First-principles data

## orthorhombic CaPbO$_3$ (Pnma)
DFT-r2SCAN results
compression modulus: 130 GPa

## orthorhombic Sr$_5$Sn$_2$As$_6$ (Pbam)
r2SCAN+rVV10 results
compression modulus: 45 GPa

## La2HfVN5 (Cmc21)
DFT-r2SCAN results
compression modulus: 137 GPa

## Y2Ir3AlSi4 (P-4m2)
DFT-r2SCAN results
compression modulus: 166 GPa

## La8AgAu2 (C2/m)
DFT-r2SCAN results
compression modulus: 36 GPa

## YCu9In2 (R-3m)
DFT-r2SCAN results
compression modulus: 122 GPa

## orthorhombic Sc$_2$NbB$_5$ (Pmma)
DFT-r2SCAN results
compression modulus: 218 GPa

## B1 LaN
DFT-r2SCAN results
compression modulus: 132 GPa
experiment: bulk modulus = 135 GPa (rocksalt (B1), powder, 300 K, high-pressure XRD)

## BaPt3Cu2 (P6/mmm)
DFT-r2SCAN results
compression modulus: 140 GPa

## monoclinic ordered Cd$_{0.125}$Zn$_{0.875}$P$_2$ (C2)
r2SCAN+rVV10 results
compression modulus: 78 GPa

## tetragonal Li$_6$WN$_4$ (P4$_2$/nmc)
DFT-r2SCAN results
compression modulus: 90 GPa

## monoclinic ordered Y$_2$Sc$_{0.5}$Al$_{0.5}$N$_3$ (C2/m)
PBE0+SOC results
compression modulus: 182 GPa

## orthorhombic ordered Mg$_{0.25}$Cd$_{0.25}$Hg$_{0.5}$Se (Pmm2)
PET-OMAD-S (machine-learned potential) results
compression modulus: 49 GPa

## monoclinic NaNi$_2$CoO$_6$ (Cm)
r2SCAN+U+rVV10 results
compression modulus: 83 GPa

## monoclinic Ca$_2$Cu$_2$ZrS$_5$ (C2/m)
DFT-r2SCAN results
compression modulus: 63 GPa

## hexagonal InP (P6$_3$/mmc)
GFN1-xTB (tight binding) results
compression modulus: 92 GPa
experiment: InP (F-43m): bulk modulus = 71.1 GPa